Calculations on monoclinic Y2TmRb3O6 [No. 12] with r2SCAN (remark: 4f levels left out) yield an E above hull of 2 meV per atom and a ρ of 5.75 g cm⁻³. Calculations on MnGa2TeSe3 [P1] with r²SCAN+rVV10 yield a Pugh's ductility index (B/G) of 1.91, a speed of sound (longitudinal) of 3.63 km s⁻¹, a transverse wave speed cT of 2.01 km s⁻¹, an average sound speed v_avg of 2.24 km s⁻¹, a TD of 225 K and a lower limit of lattice thermal conductivity of 0.48 W/(m·K). Calculations on GaAs(110) covered by Y2Au with r2SCAN yield an interfacial energy of -1.25 J/m². Calculations on CsInBr2 [R-3m] (+2.25% biaxial strain in the (0001) plane) with HSE06 yield a calculated minimum direct band gap of 3.766 eV, a strain energy per atom of 1.975 meV per atom and a mean in-plane stress σ∥ (positive = tensile) of 0.323 GPa. Calculations on monoclinic Y4MgSe7 [No. 8] (uniaxial strain ε = +2% along [010]) with PBEsol yield an atomic volume of 25 Å³/atom. With r²SCAN+rVV10 shifted to the HSE06 gap, we obtain for hexagonal AuRb3Cs2P2 [No. 194] an index of refraction at 589 nm for light polarized perpendicular to the c-axis of 2.47 and a refractive index nc at 589 nm of 2.83. Calculations on triclinic Ba2FeB2O6 [No. 2] (calculated at 600 K) with r²SCAN+U yield a κL ∥ a (within one 100 nm grain) of 1.5 W/(m·K), a κL ∥ b (within one 100 nm grain) of 1.4 W/(m·K) and a single-grain lattice thermal conductivity κl (c axis, 100 nm grain) of 0.95 W/(m·K). Calculations on Ruddlesden-Popper ZrBa2O4 [No. 139] with evGW0 from r²SCAN yield a smallest direct gap from eigenvalue self-consistent GW0 of 5.63 eV. With r2SCAN, we obtain for rhombohedral VGaMg2O6 [No. 146] (remark: signs depend on the cell's orientation) an electronic EO coefficient r33^el of 0.06 pm/V, an electronic EO coefficient r13^el of 1.46 pm/V, an electronic EO coefficient r51^el of 1.57 pm/V, an electronic EO coefficient r22^el of 0.67 pm/V, an electronic EO coefficient r41^el of 0.00 pm/V and an electronic EO coefficient r11^el of 0.05 pm/V. With r²SCAN+U, we obtain for rhombohedral In2CeNaI6 [No. 146] an atomic volume of 45 Å³/atom. Calculations on tetragonal InBa3S4Cl [No. 140] with r2SCAN yield an a-axis lattice constant of 8.407 angstrom and a c-axis lattice parameter of 14.494 angstrom. Experiment gives it a = 8.361, c = 14.381 Å (296 K, diffraction). Calculations on orthorhombic KAl(CO3)(OH)2 [No. 63] with r2SCAN yield a bulk elastic modulus of 48 GPa. Calculations on rhombohedral Ni8Mg3Ca [No. 160] with r2SCAN yield a mean Bader basin volume V_Bader of Ca of 11.8 Å3, a mean Bader basin volume V_Bader of Mg of 5.8 Å3 and a mean Bader basin volume V_Bader of Ni of 16.4 Å3. Calculations on orthorhombic SnCu3 [No. 63] with r2SCAN yield a single-axis rms displacement u_rms (Cu, 298 K) of 0.104 angstrom and a single-axis rms displacement u_rms (Sn, 298 K) of 0.085 angstrom. Calculations on orthorhombic Co5Mg2B4 (010) [No. 69] with r2SCAN yield a work function of 3.8 eV. Calculations on Dy2O2(CN2) [P-3m1] with r2SCAN yield a nitrogen 2p occupation number per atom of 3.9 and a N 2p-band center vs. VBM (occupied states) of -2.93 eV. Calculations on CaPS4 [P-1] with HSE06 yield an ε_inf of 4.18, a n of 2.04, a linear birefringence of 0.196, a sub-bandgap reflectance of 0.118 and an electronic polarizability of 18.4 Å³ per formula unit. With r²SCAN+U+rVV10, we obtain for rhombohedral Mn2MgCsI8 [No. 148] a net magnetization of 0.22 T and a degree of spin polarisation at the Fermi energy of 100 %. With r²SCAN with HSE06 band edges, we obtain for the point defect Y_i in orthorhombic YB3O6 [No. 72] (defect formation energy minimized over growth conditions) a defect formation enthalpy with the Fermi energy at midgap of 6.23 eV. Calculations on tetragonal Mn3Ta2Zr [No. 123] with r²SCAN+SOC yield an orbital contribution to the Zr magnetic moment with spins oriented along the c axis of -0.002 Bohr magnetons, an orbital contribution to the Ta magnetic moment with spins oriented along the c axis of -0.007 Bohr magnetons and an orbital magnetic moment of tantalum with spins along the a axis of -0.007 Bohr magnetons. With rVV10, we obtain for a free-standing 2D crystal of monoclinic SnWS2Se2 [No. 8] (1 monolayer) a cleavage energy of 0.4 J/m². With r²SCAN+rVV10, we obtain for Ta5Se8 [C2/m] a formation energy from the elements of -0.9 eV/atom. With r²SCAN with HSE06 band edges, we obtain for the point defect Tb_Ta in monoclinic TaTbO4 [No. 15] (remark: further charges may be stable) an unpaired electron count excluding 4f shells at charge 0 of 0.00, an unpaired electron count excluding 4f shells at charge -1 of 1 and an unpaired electron count excluding 4f shells at charge -2 of 0.00. With r2SCAN, we obtain for tetragonal La5Si4 (110) [No. 92] (terminated by a half-occupied layer of La over 2 Si) a shift of the outer La atoms toward the vacuum, relative to the slab midplane of -0.20 angstrom.